Simulation summary

Crystal & Space group & Theory & Result & experiment \\
\hline
tetragonal CsLaRu2O7 & P4/mmm & r²SCAN & ΔHf -1.86 eV per atom & - \\
hexagonal V3Mn3B2C & P-62m & GGA-PBE & B0 297 GPa & - \\
cubic ordered LiMg0.5Hg0.5 & Fm-3m & r²SCAN & atomic volume 17.5 Å³ per atom & - \\
zinc-blende ZnS & - & r²SCAN & atomic volume 19.5 Å³ per atom & volume 19.78 Å³/atom (diffraction) \\
CsCl-type AuLu & - & GGA-PBEsol & density ρ 14.67 g cm⁻³; nearest-neighbor distance averaged over all atoms 3.012 angstrom; unit-cell edge length a 3.478 angstrom; avg. NN distance at the Lu site (8 neighbors) 3.012 angstrom & a = 3.495 Å (CsCl type, 298 K) \\
tetragonal Li2MnCl4 & I4/mmm & PBEsol+DMFT at 600 K & magnetic-ion share of the DMFT DOS at the gap edge where that share is smaller (0 if gapless or if a wide band sets the gap) 49 %; mean long-time local moment on manganese in dynamical mean-field theory 4.9 μB & - \\
orthorhombic Na2CuAs & Cmcm & GGA-PBEsol & density ρ 3.74 g cm⁻³ & - \\
Sb2S3 & P21/m & r2SCAN+rVV10 & density ρ 4.57 g cm⁻³; E_hull (compound itself excluded from the hull) 6 meV/atom; cohesive energy 3.28 eV per atom & Sb2S3 (Pnma): density 4.6 g/cm³ (293 K), cohesive energy 3.12 eV per atom (heats of formation) \\